{"formula": "In", "sg": "I4/mmm", "case": "+2.4% uniaxial strain along [100], other dimensions held", "xc": "PBEsol", "density of states within about 0.2 eV of the Fermi energy [states/eV per atom]": 0.452, "⟨v_F⟩ [10⁵ m/s]": 14.78, "isotropically averaged Drude plasma energy [eV]": 10.56, "product of resistivity and electron mean free path, averaged over directions [10⁻¹⁶ Ω m²]": 7.004, "tension-positive uniaxial stress [GPa]": 1.025, "expt.": "unstrained In (I4/mmm): plasma energy = 10.9 eV (unrestricted Drude plus two-Lorentz fit)"}